Within r²SCAN, Ga1 In1 La4 (space group C2/m) is found to have an energy above the convex hull of 49 meV per atom, an E_coh per atom of 3.94 eV per atom and a D_calc of 6.64 g/cc.
Cu3 In6 Li3 S14 Sn2 (space group P1) was studied in HSE06, where its computed minimum direct band gap equals 2.01 eV.
Hole-type charge carriers in fcc lanthanum(III) hydride was studied in r2SCAN+SOC (remark: The undoped crystal's own electrons and holes change the coefficient by 10 μV/K or more up to 10¹⁸ per cm³ at 300 K, up to 10¹⁹ at 600 K and up to 10²⁰ at 900 K, and the second set's often at heavier doping and lower temperature too. Those values hang on the gap, and on giving electrons and holes the same relaxation time. r2SCAN usually makes a gap too narrow. HSE06 gives these bands a gap of 0.21 eV), where its thermopower at 600 K for a doping level of 1e+18 cm⁻³ equals 25 uV/K, its thermopower at 600 K for a doping level of 1e+19 cm⁻³ equals 73 uV/K and its thermopower at 600 K for a doping level of 1e+20 cm⁻³ equals 67 uV/K.
The (001) face of Cr2SiO4 (chromous orthosilicate) (space group Fddd) (terminated by 2 O, with Cr2Si beneath, from the bulk band edges) was studied in HSE06, where its conduction band minimum below the vacuum level equals 2.42 eV.
C2H8N2 (space group P2_1/c) (P = 1 GPa) was studied in HSE06+BSE, where its binding energy of the first direct exciton equals 0.874 eV, its EX (lowest bright state) equals 5.051 eV and its n at 589 nm including e–h interaction equals 1.696.
Within r²SCAN, As2 Fe1 V1 (space group Pmc2_1) is found to have an average QTAIM atomic volume of V of 10.3 Å³, an average QTAIM atomic volume of Fe of 11.3 Å³ and an average QTAIM atomic volume of As of 20.2 Å³.
Au1 Pd4 Sn1 (space group C2/m) was studied in r²SCAN, where its imaginary part of the interband dielectric function at 3 eV equals 9.7 and its imaginary part of the interband dielectric function at 5 eV equals 5.9.
Within HSE06, Cd1 Cl4 V1 (space group C2/m) is found to have a highest V on-site moment magnitude within atom-centered spheres of 2.50 μ_B.
Within r²SCAN, F1 La5 N4 (space group Immm) is found to have a cell volume per atom of 18.4 Å^3/atom.
Within r2SCAN+rVV10, Cd1 O6 Pb1 Te1 (space group P312) is found to have a direction-averaged hole mass mh (harmonic mean) of 1.348 mₑ.
Within PBEsol, N2 Ta1 Y1 (space group P6_3/mmc) is found to have an electronic DOS in a window of about ±0.4 eV centered on the Fermi energy of 0.053 states/eV per atom.
Experiment gives Cu2MnGeS4 (Pmn21) an ordered moment of 4.3 μB (for Mn, neutron diffraction). Within HISS, Cu2MnGeS4 (space group I-4) is found to have a direction-averaged hole mass mh (harmonic mean) of 0.634 mₑ and a largest on-site spin moment of 4.491 μ_B.
Mo1 Nb1 W1 (space group Fmm2) was studied in r²SCAN, where its Nb 4d PDOS at EF (states/eV/Nb atom) equals 0.41, its W 5d PDOS at EF (states/eV/W atom) equals 0.35 and its Mo 4d PDOS at EF (states/eV/Mo atom) equals 0.40.
Within HSE06, Te_{Sb}-Zn_{Ga} in GaSb (gallium(III) antimonide) is found to have a net magnetic moment of the defect with charge 0 of 0 μ_B.
Within r2SCAN+rVV10 with HSE06 band edges, the La2Zr2O7(110)/Lu2WO6(001) heterojunction is found to have a valence band offset ΔEv (positive if lower in Lu2WO6) of 0.50 eV and a conduction band offset ΔEc (positive if lower in Lu2WO6) of 1.31 eV.
Within r2SCAN+rVV10, ML PdS2 in contact with CoSi2(110) (remark: the sheet didn't stay whole) is found to have an unrelaxed separation energy per unit area of 1.408 J m⁻², a height of the monolayer above the substrate surface of 2.18 Å, a WF of the contact of 5.009 eV and a vacuum level shift on adding the 2D layer of 0.241 eV.